According to r2SCAN+U+rVV10, Fe₂TlRbCl₈ in C2/m has a mean-field ordering temperature of 13 K and a Weiss constant θ of -5.6 K.
According to r2SCAN, NiBaSi₂ in R3̄m has a λ at the reflectance dip of 530 nm and a reflectivity at the dip of 34 %.
At the r2SCAN level, SnMg₂F₆ in P3̄1m shows an electron effective mass mn* (density of states) of 0.84 mₑ, an effective density of states for electrons at room temperature of 1.9e+19 cm⁻³, a CB1–CB2 separation of 0.97 eV, a hole effective mass of 1.4 mₑ, an effective hole mass for density of states calculations of 2.2 mₑ and a NV (300 K) of 8.1e+19 cm⁻³.
At the r2SCAN+D3(BJ) level, Al₂In₃Sb₄As in Imm2 (remark: doubtful: it includes the strain energy of another functional's geometry) shows an E_f of -0.24 eV per atom.
According to r2SCAN, Mg2AgSn in P4/mmm has an intraband plasma frequency of 7.24 eV, a Fermi velocity vF (rms) of 11.7 ×10⁵ m/s, a product of resistivity and mean free path of 11.4 ×10⁻¹⁶ Ω m², a minimum plasma frequency of 7.22 eV, a plasma frequency along the direction where it is highest of 7.27 eV and a resistivity–mean free path product along the best axis of 10.7 ×10⁻¹⁶ Ω m².
According to optB86b-vdW, VHfSeTe₃ in Pm (on the lattice of HfNbSeTe3) has a mean density of states in a window of roughly ±0.2 eV centred on EF of 0.515 states/eV per atom, a spin polarisation near the Fermi level of 63.71 % and a maximum local spin moment of 1.426 μ_B.
According to r2SCAN+rVV10, Zn₂LiCsCl₆ in C2/c has an effective mass of holes at an angle of 2° to [101̄] of 1.5 mₑ, a m* of holes at 24° from the normal to (001) of 4.1 mₑ and a hole effective mass along the b axis of 19 mₑ.
At the HSE06 + SOC level, mobile holes (h⁺) in cadmium monosulfide in R3m shows a maximum S²σ/τ at room temperature of 8.8 ×10¹⁰ W/(m K² s), a maximum S²σ/τ at 600 K of 26 ×10¹⁰ W/(m K² s) and a maximum S²σ/τ at 900 K of 47 ×10¹⁰ W/(m K² s).
At the PBEsol level, Al₄GaN₂As₃ in I4̄m2 shows a minimum optical phonon frequency ω_min at the Γ point (imaginary modes negative) of 61.45 cm^-1.
According to r2SCAN with HSE06 band edges, a nitrogen-on-oxygen substitution in sodalite-type C4A3 (site 24g at 0.14 0.14 0.41) has a (−/0) charge transition level above the VBM of 3.43 eV and a (−/0) charge transition level below the CBM of 2.13 eV.
At the r2SCAN level, the (101) surface of MgRuSn4 in I4/mcm (ending in Sn over Ru and, on the other side, ending in Sn over Mg) shows a surface energy γ̄ (mean of top and bottom surfaces) of 0.98 J m⁻² and an azimuthally averaged mean surface stress (tensile > 0) of 1.0 N/m.
At the r2SCAN+rVV10 level, Sn₂Rb₂SeS₂ in C2/m shows an E_hull of 52 meV/atom, an E_coh of 3.40 eV per atom, a mass density of 4.26 g/cm^3 and a formation energy E_f calculated with spin–orbit coupling (SOC) of -0.898 eV per atom.
According to r2SCAN+D4, CoSn-type PbRh has a lattice parameter a of 5.686 Å and a lattice constant c of 4.443 Å. Experiment gives PbRh (P6/mmm) a = 5.678, c = 4.428 Å (diffraction).
According to r2SCAN, Hf2PS in R3m has an average atomic basin volume of hafnium from Bader analysis of 14.0 Å3, an average atomic basin volume of phosphorus from Bader analysis of 21.2 Å3 and an average atomic basin volume of sulfur from Bader analysis of 21.5 Å3.
At the r2SCAN with HSE06's shift level, amorphous Hf₀.₆₃Ta₀.₁₆La₀.₁₄Sc₀.₀₇O₁.₉₇₅ (remark: a learned potential made the glass) shows a computed optical band gap Eg from the Tauc plot of 5.037 eV and a refractive index at 633 nm of 2.101.
According to r2SCAN, Sc2RuAl3 in P63/mmc has an electric field gradient Vzz at Sc of 2.14 ×10²¹ V/m², an EFG asymmetry (Sc) of 0.00, a magnitude of CQ(Sc) of 11.4 MHz, a highest Sc NQR frequency of 2.44 MHz, an electric field gradient Vzz at Ru of -1.40 ×10²¹ V/m² and an EFG asymmetry (Ru) of 0.00.